{"formula": "Fr₂KSbBr₆", "sg": "No. 225", "xc": "r2SCAN+rVV10", "formation energy [eV per atom]": -1.49}
{"formula": "YScVFe₃", "sg": "No. 186", "case": "double counting: fixed, bands: pbesol, kelvin: 600", "xc": "PBEsol+DMFT at 600 K with a fixed double counting, paramagnetic", "paramagnet's gap by DMFT [eV]": 0.0, "mass enhancement by DMFT": 2.13, "electronic heat capacity coefficient γ by DMFT, per formula unit [mJ/(mol K²)]": 69.5, "paramagnet's largest lasting local moment along one axis by DMFT [μB]": 0.96, "largest instantaneous local moment along one axis by DMFT [μB]": 2.07}
{"formula": "InO", "sg": "I4/mmm", "xc": "r2SCAN", "highest phonon frequency [cm-1]": 590, "mean phonon frequency [cm-1]": 281, "Debye temperature of the mean phonon frequency [K]": 538, "widest phonon gap [cm-1]": 34, "zero point energy [meV/atom]": 52.2, "isochoric specific heat at 298 K [J/(g K)]": 0.318}
{"formula": "WGe2", "sg": "P6222", "xc": "r2SCAN", "shear modulus [GPa]": 109, "Young's modulus [GPa]": 275}
{"formula": "Ca₂Pt₄ZnSn₃", "sg": "No. 115", "case": "neutral native Zn interstitial (Znᵢ), supercell of 30 atoms", "xc": "HSE12s", "density of states within about 0.4 eV of the Fermi level [states/eV per atom]": 0.374}
{"formula": "Sc2Zn15In2", "sg": "R-3m", "xc": "r2SCAN", "interband ε2 (0.5 eV)": 61, "interband ε2 (0.75 eV)": 51, "interband ε2 (1 eV)": 48, "interband ε2 (1.25 eV)": 41, "interband ε2 (1.5 eV)": 38, "interband ε2 (2 eV)": 38}
{"formula": "Ru₅Pt₃", "sg": "No. 12", "xc": "SevenNet-0 (machine-learned potential)", "shear modulus (Hill average) [GPa]": 41.43, "Young's modulus (Hill average) [GPa]": 118.7, "Poisson's ratio (Hill average)": 0.432, "longitudinal speed of sound in a polycrystal [km/s]": 4.732, "transverse speed of sound in a polycrystal [km/s]": 1.637, "elastic Debye temperature [K]": 226.5}
{"formula": "TaW₇", "sg": "No. 229", "xc": "r2SCAN", "highest phonon frequency [cm-1]": 228, "mean phonon frequency [cm-1]": 165, "Debye temperature of the mean phonon frequency [K]": 316, "widest phonon gap [cm-1]": 0, "zero point energy [meV/atom]": 30.7, "isochoric specific heat at 298 K [J/(g K)]": 0.129}
{"formula": "Mg₆S₂Te₃Se", "sg": "No. 8", "xc": "r2SCAN", "lowest optical phonon at the zone centre (negative if imaginary) [cm⁻¹]": 38.42, "mean electronic relative permittivity": 4.548, "long-wavelength refractive index (mean over directions)": 2.132}
{"formula": "cubic ZnSe(110) covered by rhombohedral KHoS₂(101̄4)", "xc": "r2SCAN+rVV10 with HSE06 band edges", "remark": "4f levels left out", "valence offset (film less substrate) [eV]": -0.363, "conduction offset (film less substrate) [eV]": 0.476}
{"formula": "Zr₂RhGa₂", "sg": "No. 12", "xc": "r2SCAN", "field gradient Vzz (Rh) [×10²¹ V/m²]": -6.21, "field gradient's asymmetry (Rh)": 0.14}
{"formula": "amorphous Fe81B10Co9", "xc": "r2SCAN", "remark": "a learned potential made the glass", "harmonic heat capacity (100 K) [J/(g K)]": 0.234, "harmonic heat capacity (150 K) [J/(g K)]": 0.327, "harmonic heat capacity (200 K) [J/(g K)]": 0.378, "harmonic heat capacity (250 K) [J/(g K)]": 0.408, "harmonic heat capacity (300 K) [J/(g K)]": 0.427, "harmonic heat capacity (400 K) [J/(g K)]": 0.448}
{"formula": "TiTaCo2", "sg": "P4/mmm", "xc": "r2SCAN", "mean Bader basin volume (Ti) [Å³]": 9.9, "mean Bader basin volume (Ta) [Å³]": 14.9, "mean Bader basin volume (Co) [Å³]": 15.4}
{"formula": "NiAs-type molybdenum mononitride", "sg": "No. 194", "xc": "r2SCAN", "volume [Å³ per atom]": 10.0, "lab value": "MoN (P63mc): volume = 10.01 Å³/atom (diffraction)"}
{"formula": "Sr₂NiPdP₂", "sg": "No. 187", "xc": "r2SCAN", "mean Bader basin volume (Sr) [Å³]": 18.4, "mean Bader basin volume (Ni) [Å³]": 17.8, "mean Bader basin volume (Pd) [Å³]": 22.4, "mean Bader basin volume (P) [Å³]": 24.6}
{"formula": "BeSiN2", "sg": "Pmc21", "xc": "Boltzmann equation in r2SCAN", "share of the lattice thermal conductivity that is tunnelling between modes at 300 K by the Boltzmann equation in r2SCAN [%]": 0.06, "ratio of the best direction's lattice thermal conductivity to the worst's at 300 K by the Boltzmann equation in r2SCAN": 1.94, "lattice thermal conductivity in its worst direction at 300 K by the Boltzmann equation in r2SCAN [W/(m K)]": 141.38, "mean width of the phonons, as a share of their frequency, at 300 K by the Boltzmann equation in r2SCAN [%]": 0.15, "mean lattice thermal conductivity in r2SCAN at 300 K [W/(m K)]": 194.7}
{"formula": "LaBiCu₂O₂Se₂", "sg": "No. 99", "xc": "r2SCAN shifted to the HSE06 gap + SOC", "theoretical onset above band gap [eV]": 0.05, "onset of direct absorption at 10 per μm [eV]": 1.79, "direct absorption at 589 nm [per μm]": 19, "efficiency of an ideal solar cell 0.5 μm thick by direct absorption [%]": 24.1}
{"formula": "BaTaO₃", "sg": "No. 221", "xc": "r2SCAN+rVV10", "plasma frequency along a [eV]": 4.94, "plasma frequency along b [eV]": 4.94, "plasma frequency along c [eV]": 4.94, "highest plasma frequency of any direction [eV]": 4.94}
{"formula": "Fe₇Si₄O₁₆", "sg": "No. 14", "xc": "r2SCAN+U", "formation energy [eV per atom]": -2.25}
{"formula": "Ta3HgN", "sg": "Cmcm", "xc": "r2SCAN+SOC", "density of states within about 0.2 eV of the Fermi level [states/eV per atom]": 0.368}
{"formula": "AuAlSnSe₄", "sg": "No. 82", "xc": "HISS", "theoretical smallest direct gap [eV]": 1.964, "hole mass (harmonic mean over directions) [m_e]": 0.346, "shear modulus (Hill average) [GPa]": 18.67, "Young's modulus (Hill average) [GPa]": 47.77, "elastic constant C11 [GPa]": 51.58, "elastic constant C12 [GPa]": 22.34}
{"formula": "Mg₂WRh₃", "sg": "No. 123", "xc": "MACE-MPA-0 (machine-learned potential)", "lowest optical phonon at the zone centre (negative if imaginary) [cm⁻¹]": 74.71}
{"formula": "Fe3GaZn2", "sg": "P6/mmm", "case": "on the lattice of Fe3GaSn2", "xc": "HSE12", "density of states within about 0.4 eV of the Fermi level [states/eV per atom]": 0.383, "largest spin moment on one atom [μB]": 3.083}
{"formula": "tetragonal MgF₂(100)/monoclinic GdNbO₄(010) stack", "xc": "r2SCAN+rVV10", "work of separation [J/m²]": 1.35, "shortest distance across [Å]": 2.07, "interface dipole [eV]": 1.19}